Simulation summary

At the r²SCAN, quasi-harmonic to first order, at constant pressure, with the electrons' part, if any level, Cd4BeS5 [I-4, No. 82] shows a r2SCAN isobaric heat capacity at 300 K of 224 J/(mol K).

At the DFT (r2SCAN) level, BaTaF7 [Pa-3, No. 205] shows a vib. entropy (50 K) of 27.0 J/(mol K), a vib. entropy (100 K) of 75.6 J/(mol K), a vib. entropy (200 K) of 162.0 J/(mol K), a vib. entropy (298 K) of 231.3 J/(mol K), a vib. entropy (600 K) of 372.6 J/(mol K) and a vib. entropy (1000 K) of 483.3 J/(mol K).

At the DFT (r2SCAN) level, Sc4TiN5 [I4/mmm, No. 139] shows an energy above the convex hull of 15 meV atom⁻¹, an E_coh per atom of 6.60 eV/atom, a DOS at EF of 0.15 per eV per atom, a bare linear specific-heat coefficient γb of 3.6 mJ/(mol K²) and a density ρ of 4.52 g/cm³.

According to DFT (r2SCAN), Sr2NiPdAs4 [Amm2, No. 38] has an energy above the convex hull of 11 meV atom⁻¹, an E_coh per atom of 3.82 eV/atom, a DOS at EF of 0.30 per eV per atom, a bare linear specific-heat coefficient γb of 5.68 mJ/(mol K²) and a density ρ of 6.30 g/cm³.

At the r²SCAN+rVV10 level, Ba2SnSe3F2 [Pnma, No. 62] shows a vib. entropy (50 K) of 43.2 J/(mol K), a vib. entropy (100 K) of 117.6 J/(mol K), a vib. entropy (200 K) of 229.6 J/(mol K), a vib. entropy (298 K) of 303.2 J/(mol K), a vib. entropy (600 K) of 439.2 J/(mol K) and a vib. entropy (1000 K) of 540.0 J/(mol K).

According to r²SCAN+rVV10, lead(II) oxide (PbO) [Pnma, No. 62] has a vib. entropy (50 K) of 12.8 J/(mol K), a vib. entropy (100 K) of 28.4 J/(mol K), a vib. entropy (200 K) of 52.0 J/(mol K), a vib. entropy (298 K) of 69.0 J/(mol K), a vib. entropy (600 K) of 101.8 J/(mol K) and a vib. entropy (1000 K) of 126.8 J/(mol K). As measured, PbO (phase not stated) has a standard entropy of 67.8 J/(mol K) (298 K).

According to DFT (r2SCAN), Rh3ZnAl2 [P4/mmm, No. 123] has an energy above the convex hull of 0.0 meV atom⁻¹, an E_coh per atom of 5.15 eV/atom, a DOS at EF of 0.21 per eV per atom, a bare linear specific-heat coefficient γb of 2.94 mJ/(mol K²) and a density ρ of 8.97 g/cm³.

According to PET-MAD, harmonic, on a structure that the potential relaxed and DFT didn't, Ti3Te7 [C2/m, No. 12] has a first phononic band gap edge ratio from a machine-learned interatomic potential (upper/lower, 1 when there is no gap) of 1, a zero-point vibrational energy (ZPVE) from a machine-learning interatomic potential of 22.4 meV atom⁻¹ and a harmonic lattice entropy at 298 K from ML force field phonons of 421 J/(mol K).

According to PBEsol+DMFT, Ti4As4TeSe3 [C2] has a Sommerfeld coefficient of 4.37 mJ/(mol K²).

According to DFT (r2SCAN), Sr3LaPd8 [R3m, No. 160] has an energy above the convex hull of 13 meV atom⁻¹, an E_coh per atom of 4.21 eV/atom, a DOS at EF of 0.65 per eV per atom, a bare linear specific-heat coefficient γb of 18.5 mJ/(mol K²) and a density ρ of 8.60 g/cm³.

At the PBEsol+DMFT level, the (001) facet of V6W5Mo [Immm, No. 71] (6.4 Å thin film) shows a Sommerfeld coefficient of 37.58 mJ/(mol K²).

According to DFT (r2SCAN), CoCr2SeS3 [Imm2] has a vib. entropy (50 K) of 9.8 J/(mol K), a vib. entropy (100 K) of 44.1 J/(mol K), a vib. entropy (200 K) of 120.4 J/(mol K), a vib. entropy (298 K) of 179.2 J/(mol K), a vib. entropy (600 K) of 293.3 J/(mol K) and a vib. entropy (1000 K) of 381.5 J/(mol K).

At the DFT (r2SCAN) level, LiPrGe2 [Pnma] shows an energy above the convex hull of 0.0 meV atom⁻¹, a DOS at EF of 0.27 per eV per atom, a bare linear specific-heat coefficient γb of 2.52 mJ/(mol K²) and a density ρ of 5.79 g/cm³.

At the DFT (r2SCAN) level, Ca3ZrTa3N8 [R-3m, No. 166] shows an energy above the convex hull of 64 meV atom⁻¹, an E_coh per atom of 6.39 eV/atom, a DOS at EF of 0.15 per eV per atom, a bare linear specific-heat coefficient γb of 5.2 mJ/(mol K²), a density ρ of 7.43 g/cm³ and a SOC-corrected formation energy of -1.445 eV/atom.

At the r²SCAN+rVV10 level, amorphous Si83La17 oxide (remark: a learned potential made the glass) shows a phonon entropy Sph (T = 300 K) of 1.92 k_B per atom and a phonon zero-point energy of 96.6 meV atom⁻¹.

According to DFT (r2SCAN), V2WRh9 [R-3m, No. 166] has an energy above the convex hull of 2 meV atom⁻¹, an E_coh per atom of 5.90 eV/atom, a DOS at EF of 0.57 per eV per atom, a bare linear specific-heat coefficient γb of 16.2 mJ/(mol K²), a density ρ of 12.28 g/cm³ and a SOC-corrected formation energy of -0.373 eV/atom.

At the r²SCAN+rVV10 level, LaBi3S6 [P2_1/m, No. 11] shows a vib. entropy (50 K) of 59 J/(mol K), a vib. entropy (100 K) of 144 J/(mol K), a vib. entropy (200 K) of 280 J/(mol K), a vib. entropy (298 K) of 371 J/(mol K), a vib. entropy (600 K) of 540 J/(mol K) and a vib. entropy (1000 K) of 666 J/(mol K).

According to PBEsol+DMFT, HfTiSe2Te2 [P2/m] has a Sommerfeld coefficient of 3.498 mJ/(mol K²).

According to r²SCAN+U, PaUO4 [P4/mmm] has an energy above the convex hull of 0.0 meV atom⁻¹, a DOS at EF of 0.14 per eV per atom, a bare linear specific-heat coefficient γb of 2.04 mJ/(mol K²), a density ρ of 10.76 g/cm³ and a Fermi-level density of states g(EF) in the presence of SOC of 0.19 per eV per atom.

At the PBEsol+DMFT level, Y3NiAg2 [P4/mmm] shows a Sommerfeld coefficient of 11.538 mJ/(mol K²).

According to DFT (r2SCAN), FeNi8Ge2 [Immm, No. 71] has an energy above the convex hull of 72 meV atom⁻¹, an E_coh per atom of 4.65 eV/atom, a DOS at EF of 0.69 per eV per atom, a bare linear specific-heat coefficient γb of 17.9 mJ/(mol K²) and a density ρ of 8.80 g/cm³.

According to r²SCAN+rVV10, amorphous Ti21.4Nb8Si2.6O68 (remark: a learned potential made the glass) has a phonon entropy Sph (T = 300 K) of 2.08 k_B per atom and a phonon zero-point energy of 76.5 meV atom⁻¹.

According to DFT (r2SCAN), Sr3Ag3In [C2/m, No. 12] has an energy above the convex hull of 37 meV atom⁻¹, an E_coh per atom of 2.67 eV/atom, a DOS at EF of 0.60 per eV per atom, a bare linear specific-heat coefficient γb of 9.94 mJ/(mol K²) and a density ρ of 5.49 g/cm³.

At the DFT (r2SCAN) level, CaTaNi10 [Pmmm, No. 47] shows an energy above the convex hull of 103 meV atom⁻¹, an E_coh per atom of 4.76 eV/atom, a DOS at EF of 0.76 per eV per atom, a bare linear specific-heat coefficient γb of 21.6 mJ/(mol K²), a density ρ of 8.85 g/cm³ and a SOC-corrected formation energy of -0.050 eV/atom.

At the r²SCAN, quasi-harmonic to first order, at constant pressure, with the electrons' part, if any level, CuZn2ScO4 [P-3m1, No. 164] shows a r2SCAN isobaric heat capacity at 300 K of 158.4 J/(mol K).

At the DFT (r2SCAN) level, CoNiZnAl [F-43m, No. 216] shows an energy above the convex hull of 29 meV atom⁻¹, an E_coh per atom of 3.98 eV/atom, a DOS at EF of 0.26 per eV per atom, a bare linear specific-heat coefficient γb of 2.48 mJ/(mol K²) and a density ρ of 7.47 g/cm³.

According to DFT (r2SCAN), CrB-type NbB [Cmcm] has a constant-volume heat capacity at 50 K of 2.2 J/(mol K), a constant-volume heat capacity at 100 K of 11.6 J/(mol K), a constant-volume heat capacity at 200 K of 27.4 J/(mol K), a constant-volume heat capacity at 298 K of 36.4 J/(mol K), a constant-volume heat capacity at 600 K of 45.8 J/(mol K) and a constant-volume heat capacity at 1000 K of 48.4 J/(mol K).

According to PBEsol+DMFT, kotulskite (PdTe) [P63/mmc] (+1.2% uniaxial strain along [1-100]) has a Sommerfeld coefficient of 2.496 mJ/(mol K²). Experiment gives PdTe (P63/mmc) a Sommerfeld coefficient of 6.3 mJ/(mol K²) (below 10 K, from the heat capacity, on a polycrystal).

According to PBEsol+DMFT, Nb5Cr4Fe [P4/mmm, No. 123] has a Sommerfeld coefficient of 24.66 mJ/(mol K²).

According to DFT (r2SCAN), Ni5ZnTe [P4/mmm, No. 123] has an energy above the convex hull of 104 meV atom⁻¹, an E_coh per atom of 3.92 eV/atom, a DOS at EF of 0.38 per eV per atom, a bare linear specific-heat coefficient γb of 6.30 mJ/(mol K²), a density ρ of 8.91 g/cm³ and a SOC-corrected formation energy of -0.055 eV/atom.

According to DFT (r2SCAN), SrO [P63/mmc] (started as wurtzite) has a lowest q = 0 optical phonon frequency ν_opt (minus sign if imaginary) of 123.0 cm-1, an orientation-averaged linear thermal expansion coefficient αL(300 K) of 9.411 ppm/°C, a linear thermal expansivity normal to the c-axis at 300 K of 7.683 ppm/°C, a c-axis coefficient of thermal expansion (CTE) at 300 K of 12.87 ppm/°C, a Grüneisen constant γ at 300 K of 1.184 and an isobaric heat capacity Cp at T = 300 K of 44.62 J/(mol K). In experiments on SrO (Fm-3m), the Grüneisen parameter is 1.74 and the heat capacity is 45 J/(mol K) (298.15 K, evaluated compilation). In experiments on SrO (cubic, Fm-3m), the linear thermal expansion coefficient is 13.95 10⁻⁶/K (298 to 1473 K). In experiments on SrO (rock salt, Fm-3m), the linear thermal expansion coefficient is 14.2 10⁻⁶/K.

At the DFT (r2SCAN) level, Ca2Ga3Ge [Cm] shows an energy above the convex hull of 76 meV atom⁻¹, an E_coh per atom of 3.29 eV/atom, a DOS at EF of 0.34 per eV per atom, a bare linear specific-heat coefficient γb of 4.86 mJ/(mol K²) and a density ρ of 4.73 g/cm³.